Formula  Space group  Case  Theory  Remark  Result  measured
monolayer α-In2Se3 (tetrahedral In down) on TaS2  -  -  r²SCAN+rVV10 with HSE06 band edges  this method failed a lab check: a barrier's change between two contacts, against spectra  electron barrier 1.34 eV; hole barrier 0.202 eV  -
(1 0 1) scheelite-type sodium perrhenate surface  -  terminated by O over O, Re and O, from the bulk band edges  r2SCAN meta-GGA  -  surface electron affinity 5.3 eV  -
magnesium titanate (MgTiO3)  P4mm, tetragonal  -  SevenNet-0 (machine-learned potential)  -  formation energy -2.8 eV/atom  MgTiO3 (R-3): formation enthalpy -1570 kJ/mol (298 K, Kubaschewski's thermochemical tables)
potassium hydrogen selenite (KHSeO3)  P-1, triclinic  T = 300 K  r2SCAN meta-GGA  -  lattice thermal conductivity within one 100 nm grain (a) 0.96 W/(m K); lattice thermal conductivity within one 100 nm grain (b) 1.0 W/(m K)  -
Y2CSe  R3m, rhombohedral  T = 300 K  r2SCAN meta-GGA  -  cubic forces at classical thermal displacements percent of harmonic 13; four phonon percent of heat carrying phonons scattering 6; tunnelling percent of conductivity 1  -
lutetium niobium vanadium oxide Lu2NbVO8  I-4m2, tetragonal  -  MACE-MPA-0 (machine-learned potential)  -  bulk modulus 145 GPa  -
mercury beryllium selenide HgBeSe2  I-42d, tetragonal  -  r2SCAN meta-GGA  -  thermal pressure at 300 K (a) 1.7 MPa/K; thermal pressure at 300 K (b) 1.7 MPa/K; thermal pressure at 300 K (c) 1.5 MPa/K  -
AuLi8 intermetallic  I4/mmm, tetragonal  -  PET-MAD-S 1.6 (machine-learned potential)  -  formation energy -0.2 eV/atom  -
Mg4Pd5Sn4 intermetallic  R3m, rhombohedral  -  r2SCAN meta-GGA  -  elastic constant (C11) 146 GPa; elastic constant (C12) 76.1 GPa; elastic constant (C13) 65.7 GPa; elastic constant (C33) 146 GPa; elastic constant (C44) 32.1 GPa; elastic constant (C14) 5.0 GPa  -
Fm-3m CdO(100) on I4/mmm Sr2ZnN2(001)  -  -  r²SCAN+rVV10 with HSE06 band edges  -  valence offset (film less substrate) -0.70 eV; conduction offset (film less substrate) -1.44 eV  -
ZnSnSbP  Cc, monoclinic  T = 300 K  r²SCAN+rVV10  -  frequency below which heat is carried (50%) 41 cm-1; frequency below which heat is carried (90%) 80 cm-1  -
yttrium manganese ruthenium silicide YMnRuSi2  I-4m2, tetragonal  -  DFT (PBEsol)  doubtful: it relaxed to a cell whose proportions differ from the given one's by over 8%  density of states within about 0.4 eV of the Fermi level 0.522 states/eV per atom; spin polarisation near the Fermi level -21.03 %; highest zone-centre vibration of the computed cell 422.4 cm⁻¹; largest spin moment on one atom 2.470 μB; energy of mixing from YMn2Si2 and YRu2Si2 in the I4/mmm structure 6.249 meV/atom  -